Simulation summary

| compound | space group | system | theory | G (polycrystalline average) [GPa] | isotropic Young's modulus [GPa] | Poisson coefficient ν in the isotropic approximation | elastic constant C11 [GPa] | elastic constant C12 [GPa] | elastic constant C13 [GPa] | measured |
|---|---|---|---|---|---|---|---|---|---|---|
| GdAl2 | Fd-3m | - | vdW-DF2 | 51.1 | 122 | 0.199 | 143 | 30.3 | 30.3 | C11 169.3 GPa (4 K, measured elastic constants), C12 34.92 GPa (4 K, measured elastic constants) |
| α-Ti | P63/mmc | - | AM05 | 47.3 | 125 | 0.324 | 184 | 87.8 | 81.4 | shear modulus 44 GPa (α (hcp), 293 K), Young's modulus 106 GPa (hcp), Poisson's ratio 0.35 (298 K), C11 160 GPa (experimental value quoted from Landolt-Börnstein), C12 90 GPa (single crystal), C13 69 GPa (α, hexagonal close-packed, single crystal, 298 K, adiabatic) |
| cubic potassium niobium oxide | - | - | vdW-DF-cx | 120 | 297 | 0.235 | 413 | 73.8 | 73.8 | C11 255 GPa (cubic perovskite), C12 80 GPa (cubic perovskite) |
| YAl2 (yttrium dialuminide) | Fd-3m | - | HSE06+D3 | 77.6 | 182 | 0.173 | 210 | 34.3 | 34.3 | C11 171 GPa |
| rock salt samarium(II) telluride | - | 4f electrons treated as valence | r2SCAN0 | 24.2 | 59.2 | 0.224 | 89.4 | 8.8 | 8.8 | - |
| rock salt lithium bromide | - | - | rev-vdW-DF2 | 18.6 | 45.7 | 0.225 | 49.5 | 16.7 | 16.7 | shear modulus 15.02 GPa (NaCl structure, polycrystal, 298 K, Voigt-Reuss-Hill average of single-crystal constants, from single-crystal elastic constants), Young's modulus 37.67 GPa (NaCl structure, polycrystal, 298 K, Voigt-Reuss-Hill average of single-crystal constants, from single-crystal elastic constants), Poisson's ratio 0.256 (298 K, isotropic value quoted from compiled elastic data), C11 39.4 GPa (rocksalt), C12 18.7 GPa (NaCl structure, single crystal, 298 K, adiabatic, ultrasonic) |
| YAP (yttrium monoaluminate) | - | - | SCAN | 127 | 317 | 0.251 | 312 | 139 | 135 | - |